First-principles data

Formula; Space group; Case; Theory; Result; experiment
AlFe2B2; Cmmm; biaxially strained by +2.4% in the (001) plane; DFT (PBEsol); "lattice constant a 2.964 Å; lattice constant b 11.26 Å; lattice constant c 2.735 Å; density 5.831 g/cm³; mean distance to the nearest neighbour 2.026 Å; shortest distance from Al to its first shell of neighbours 2.328 Å"; AlFe2B2 (Cmmm): a = 2.925, b = 11.033, c = 2.868 Å (neutron powder diffraction, on the paper's own axes)
Zn2PdTi; F-43m; -; DFT (r2SCAN); "lattice constant a 6.143 Å; density 8.169 g/cm³; mean distance to the nearest neighbour 2.660 Å"; -